Rb2H2Te (C2/c), +1.6% biaxial strain in the (100) plane / r2SCAN meta-GGA / lattice constant a: 10.46 Å / lattice constant b: 6.106 Å / lattice constant c: 10.63 Å / density: 3.165 g/cm³ / mean distance to the nearest neighbour: 2.418 Å / longest distance from Rb to its first shell of neighbours: 4.449 Å
YAuGe (#186) / BEEF-vdW / lattice constant a: 4.506 Å / lattice constant c: 7.355 Å; vs experimental value: a = 4.406, c = 7.301 Å (single crystal, 295 K, single-crystal X-ray diffraction)
Cu3AlGa2Te6 (#157) / r2SCAN meta-GGA / lattice constant a: 7.384 Å / lattice constant c: 7.009 Å / density: 5.633 g/cm³ / mean distance to the nearest neighbour: 2.568 Å
Zr3NbPd2, film with its surfaces parallel to the (110) planes, thickness ≈ 10 Å, indexed as {110} in the underlying cubic cell / DFT (PBEsol) / lattice constant a: 4.767 Å / lattice constant b: 9.770 Å / mean distance to the nearest neighbour: 2.741 Å / height between the outermost atoms: 7.481 Å
Sr3RuO6 (#12), -1.5% strain applied along the [100] axis / r2SCAN meta-GGA / lattice constant a: 9.859 Å / lattice constant b: 5.879 Å / lattice constant c: 5.987 Å / density: 5.228 g/cm³ / mean distance to the nearest neighbour: 2.088 Å / shortest distance from Sr to its first shell of neighbours: 2.403 Å
wurtzite BN, Ni substituting for B (Ni_B), 1/36 substitution / HSE06 hybrid DFT / lattice constant a: 2.553 Å / lattice constant c: 4.217 Å / mean distance from the doped site to its 4 nearest neighbours: 1.785 Å / change in volume per atom: 2.078 %
θ-Ni2Si / r2SCAN meta-GGA / lattice constant a: 3.872 Å / lattice constant c: 4.927 Å / density: 7.551 g/cm³ / mean distance to the nearest neighbour: 2.312 Å; vs experimental value: a = 3.805, c = 4.89 Å (θ (Ni2In type)), density = 7.91 g/cm³ (θ, hexagonal, high-temperature)
eta-AuSn4 (Ccce) / BLYP / lattice constant a: 6.891 Å / lattice constant b: 12.312 Å / lattice constant c: 6.814 Å; vs experimental value: a = 6.516 Å (298 K, Bond X-ray diffractometry, on the paper's own axes)
L10 CoPt, +2% strain applied along the [001] axis / r2SCAN meta-GGA / lattice constant a: 2.659 Å / lattice constant c: 3.805 Å / density: 15.67 g/cm³ / mean distance to the nearest neighbour: 2.659 Å / shortest distance from Pt to its first shell of neighbours: 2.659 Å / longest distance from Pt to its first shell of neighbours: 2.675 Å; vs experimental value: unstrained CoPt (P4/mmm): a = 2.691, c = 3.684 Å (diffraction); unstrained CoPt (phase not stated): density = 15.74 g/cm³ (annealed, partially ordered)
La5Ge3 (#193) / HSE06 hybrid DFT / lattice constant a: 9.027 Å / lattice constant c: 6.951 Å; vs experimental value: a = 8.96, c = 6.8 Å (hexagonal)
BaIn2Ir4Sn4 (#121), Ga substituting for Sn (Ga_Sn), 1/12 substitution / r2SCAN meta-GGA / lattice constant a: 7.113 Å / lattice constant c: 9.586 Å / mean distance from the doped site to its 4 nearest neighbours: 2.600 Å / change in volume per atom: -0.865 %
Pb3Cd3S4Se2 (#8) / r2SCAN meta-GGA / lattice constant a: 15.27 Å / lattice constant b: 4.466 Å / lattice constant c: 10.58 Å
ordered AlAs0.25Sb0.75 (#38), at a pressure of 1 GPa / r2SCAN meta-GGA / lattice constant a: 4.262 Å / lattice constant b: 8.527 Å / lattice constant c: 12.05 Å / density: 4.159 g/cm³ / mean distance to the nearest neighbour: 2.563 Å / shortest distance from Al to its first shell of neighbours: 2.498 Å
ZrTi2Mo (#123) / r2SCAN meta-GGA / lattice constant a: 3.233 Å / lattice constant c: 6.935 Å / density: 6.481 g/cm³ / mean distance to the nearest neighbour: 2.790 Å
BiTeCl (#186) / MS2 / lattice constant a: 4.239 Å / lattice constant c: 13.251 Å; vs experimental value: a = 4.241 Å
Pd6BiAs (R-3m), -0.75% uniaxial strain along [0001] / r2SCAN meta-GGA / lattice constant a: 4.554 Å / lattice constant c: 21.86 Å / density: 11.70 g/cm³ / mean distance to the nearest neighbour: 2.625 Å / shortest distance from As to its first shell of neighbours: 2.455 Å / longest distance from As to its first shell of neighbours: 2.726 Å